{"compound": "fergusonite NbLuO4", "method": "G0W0 from r2SCAN", "computed electronic energy gap E_g in the G0W0 approximation [eV]": 5.69}
{"compound": "Ge4TeSe3", "space_group": "Pmn21", "method": "G0W0 from r2SCAN", "computed electronic energy gap E_g in the G0W0 approximation [eV]": 0.83}
{"compound": "smithite (AgAsS2)", "method": "G0W0 from r2SCAN", "computed electronic energy gap E_g in the G0W0 approximation [eV]": 2.28, "expt.": "band gap = 1.95 eV (powder, diffuse reflectance absorption edge)"}
{"compound": "lithiowodginite (Ta3LiO8)", "method": "G0W0 from r2SCAN", "computed electronic energy gap E_g in the G0W0 approximation [eV]": 5.37}